Mg$_2$Rh$_5$GeB$_2$ [P4/mbm, #127]; DFT (r2SCAN); calculated density 8.62 g/cc; ΔE vs. competing phases -102 meV atom⁻¹; E$_{coh}$ per atom 5.37 eV atom⁻¹; DOS at E$_F$ 0.19 per eV per atom
RbNaS [P4/nmm, #129], +1% uniaxial strain along [001], other dimensions held; PBEsol+D3(BJ); strain energy 0.169 meV atom⁻¹; σ (uniaxial, tension positive) 0.450 GPa
Mg$_4$Pd$_5$Au [P4/mmm, #123]; DFT (r2SCAN); interband contribution to ε$_2$ at 0.5 eV 60; interband contribution to ε$_2$ at 0.75 eV 28; interband contribution to ε$_2$ at 1 eV 18; interband contribution to ε$_2$ at 1.25 eV 14; interband contribution to ε$_2$ at 1.5 eV 14; interband contribution to ε$_2$ at 2 eV 12
CaZn$_3$Ga [I4mm, #107], Sn$_\text{Ga}$, 1 in 5; DFT (LDA); DOS within ~0.4 eV of E$_F$ 0.388 states/eV per atom
zinc tin antimonide (ZnSnSb$_2$) [R3m, #160]; r2SCAN+rVV10; K$_0$ 48 GPa [observed: ZnSnSb2 (I-42d): bulk modulus = 52.6 GPa (polycrystal, from pulse-echo speeds of sound extrapolated to zero porosity)]
Bi2Te2Se [P21/m], holes; HSE06+SOC; maximum power factor per unit relaxation time (PF/τ) at 300 K 17 ×10¹⁰ W/(m K² s); maximum power factor per unit relaxation time (PF/τ) at 600 K 26 ×10¹⁰ W/(m K² s); maximum power factor per unit relaxation time (PF/τ) at 900 K 28 ×10¹⁰ W/(m K² s)
MgNiPd$_2$ [P4/mmm, #123]; DFT (r2SCAN); mean atoms-in-molecules (AIM) basin volume for Mg 5.1 Å3; mean atoms-in-molecules (AIM) basin volume for Ni 12.2 Å3; mean atoms-in-molecules (AIM) basin volume for Pd 19.4 Å3
BaIrIn$_3$ [Pnma, #62], 193Ir Mössbauer spectrum; DFT (r2SCAN); δ$_{IS}$ (Ir, rel. to Ir metal) -0.39 mm/s
K2Pd(SCN)4 [P21/c]; r2SCAN+SOC; r2SCAN gap with SOC 1.86 eV
Pd$_8$Ge$_2$P [C2/m, #12]; DFT (r2SCAN); average partial charge on palladium by Bader partitioning -0.13 e; average partial charge on germanium by Bader partitioning 0.49 e; average partial charge on phosphorus by Bader partitioning 0.05 e
fluorite-type PtSn$_2$; PET-OMAD-S (machine-learned potential) (remark: without LO-TO splitting); highest optical phonon frequency at Γ 142 cm⁻¹
Sc2TiN3 [P-3m1], on the lattice of Sc2HfN3; hybrid DFT (HSE06); DOS within ~0.2 eV of E$_F$ 0.193 states/eV per atom
Be$_2$Sn$_2$As$_3$P [C2, #5], p-type transport; HSE06+SOC; max. power factor/τ (Seebeck magnitude ≥ 100 μV/K, T = 300 K) 6.0 ×10¹⁰ W/(m K² s); max. power factor/τ (Seebeck magnitude ≥ 100 μV/K, T = 600 K) 23 ×10¹⁰ W/(m K² s); max. power factor/τ (Seebeck magnitude ≥ 100 μV/K, T = 900 K) 51 ×10¹⁰ W/(m K² s)
HoAgS$_2$ [P4$_3$2$_1$2, #96]; DFT (r2SCAN) (remark: 4f levels left out); E_above_hull 0.0 meV atom⁻¹; calculated density 6.26 g/cc
Fe$_7$Co [Immm, #71]; DFT (r2SCAN); spectral width of the hyperbolic regime 0.00 eV; interband ε$_2$ averaged over 800–2500 nm 19
BaZnAsF(100) surface [P4/nmm, #129], top layer BaZnAsF, then BaZnAsF; DFT (r2SCAN); Ba surface-atom displacement along the outward normal, referenced to the slab center -0.07 Å; Zn surface-atom displacement along the outward normal, referenced to the slab center -0.40 Å; As surface-atom displacement along the outward normal, referenced to the slab center 0.05 Å; F surface-atom displacement along the outward normal, referenced to the slab center 0.14 Å